Calculated properties

formula	symmetry	case	theory	remark	result	experiment
Co<sub>2</sub>Ti<sub>13</sub>	P-1	-	DFT (r2SCAN)	-	average volume per atom 16.2 Å³/atom	-
Ti5VN3	Cmmm	-	DFT (r2SCAN)	-	ΔH<sub>f</sub> -1.38 eV per atom	-
Co2Mo5N8	P2/c	double counting: fixed, bands: r2scan, kelvin: 600	r²SCAN+DMFT at 600 K with a fixed double counting	-	magnetic-ion character at the poorer band edge in DMFT, set to 0 if gapless or if a wide band determines the gap 0.00 %	-
beta-gallium(II) sulfide	P6<sub>3</sub>/mmc	+3% [11-20] uniaxial strain, lateral dimensions fixed	rVV10	-	softest optical mode frequency at q = 0 (negative if unstable) 21.48 1/cm	-
MnCoSb2	Pmma	-	DFT (r2SCAN)	-	DOS at E<sub>F</sub> with SOC 0.49 per eV per atom	-
Ba2Mg3GaGe4	P-4m2	-	DFT (r2SCAN)	-	lightness in the CIE L*a*b* color space 75; CIE 1976 a* coordinate -2; CIELAB b* -4; CIELAB chroma 5	-
CuRuZr<sub>4</sub>	Cmmm	-	DFT (r2SCAN)	-	density of states at the Fermi level 0.57 per eV per atom	-
C<sub>28</sub>H<sub>16</sub>N<sub>2</sub>	C2/c	+2.4% shear deformation between [010] and [001]	r²SCAN+D3(BJ)	-	average nearest-neighbour interatomic distance 1.162 Å; shortest C nearest-neighbour distance 1.080 Å; longest C bond length in the first coordination shell 1.431 Å	-
PbPdS<sub>4</sub>	P2/m	-	LDA (VWN)	-	density of states within about 0.2 eV of the Fermi energy 0.352 states/eV per atom	-
BaSr4Ca2	C2/m	-	DFT (r2SCAN)	-	cohesion energy 1.88 eV per atom	-
CsVO<sub>5</sub>P	P2<sub>1</sub>2<sub>1</sub>2<sub>1</sub>	-	r²SCAN+U	-	band gap pressure coefficient 10.2 meV/GPa; calculated ∂E<sub>g</sub>/∂(ln V) -0.28 eV; calculated direct band gap deformation potential ∂E<sub>g</sub>,dir/∂ln V -0.25 eV; volume dependence of the magnetic moment, ∂ln m/∂ln V 0.06; bulk modulus of elasticity 27.7 GPa	-
GaSc<sub>5</sub>Y<sub>2</sub>N<sub>8</sub>	C222	neutral nitrogen interstitial (N<sub>i</sub>), 32-atom supercell	DFT (PBEsol)	doubtful: the result may have an error that comes from the set-up or the analysis	max. atomic spin moment m<sub>s</sub> 0.175 Bohr magnetons	-
SnMnSb(001) surface	Fmmm	terminated by Sb over 2 Mn	DFT (r2SCAN)	-	WF 4.64 eV	-
Zn<sub>4</sub>CdTeSe<sub>4</sub>	Imm2	-	DFT (r2SCAN)	-	average volume per atom 24.9 Å³/atom	-
PbTl<sub>6</sub>Cl<sub>8</sub>	R-3	-	r²SCAN+rVV10	-	6s orbital population per Tl atom (occupied states) 1.9; occupied Tl 6s band center relative to the valence band maximum -3.19 eV; 6p orbital population per Tl atom (occupied states) 0.8; 6s orbital population per Pb atom (occupied states) 1.9; occupied Pb 6s band center relative to the valence band maximum -6.01 eV; 6p orbital population per Pb atom (occupied states) 1.3	-
Ru<sub>2</sub>MnNb	P4/mmm	-	DFT (r2SCAN)	-	density of states within about 0.2 eV of the Fermi energy 0.501 states/eV per atom; average v<sub>F</sub> 3.824 10⁵ m/s; DOS spin polarization near E<sub>F</sub> 59.90 %; max. atomic spin moment m<sub>s</sub> 3.792 Bohr magnetons	-
TaYbSr<sub>2</sub>O<sub>6</sub>	P2<sub>1</sub>/c	-	hybrid DFT (HSE06)	-	calculated E<sub>g</sub>^dir 5.21 eV	-
Co<sub>4</sub>Fe<sub>3</sub>Lu<sub>2</sub>B<sub>3</sub>(10-10) surface	P6/mmm	-	DFT (r2SCAN)	-	surface formation energy 2.47 J/m²	-
Sc3HfAg4	P4/mmm	-	PET-OMat-S (machine-learned potential)	-	average volume per atom 20.2 Å³/atom	-
SnHgCu<sub>2</sub>Te<sub>2</sub>Se<sub>2</sub>	C2	interstitial hydrogen (H<sub>i</sub>), in the growth limit that most favours this defect	r²SCAN+rVV10 with HSE06 band edges	-	formation energy (charge +1, Fermi level at VBM) 1.21 eV; formation energy (charge 0, Fermi level at VBM) 1.58 eV; formation energy (charge -1, Fermi level at VBM) 2.34 eV	-
Ir<sub>3</sub>ScB	Pm-3m	-	PBEsol + spin-orbit coupling	-	phonon energy at 50% accumulation of the 77 K electrical resistivity 11 meV	-
hexagonal close-packed yttrium	-	-	rev-vdW-DF2	-	C11 68.8 GPa; C13 23.9 GPa	C11 77.9 GPa (295 K, measured values compiled by Hearmon), C13 20 GPa (α, single crystal)
Zr2PtS6	P-3m1	-	hybrid DFT (HSE06)	doubtful: it includes the strain energy of another functional's geometry	ΔH<sub>f</sub> -1.28 eV per atom	-
IrGe	Pnma	-	HSEsol	-	ΔH<sub>f</sub> -0.46 eV per atom	formation enthalpy -66.21 kJ/mol (direct synthesis calorimetry)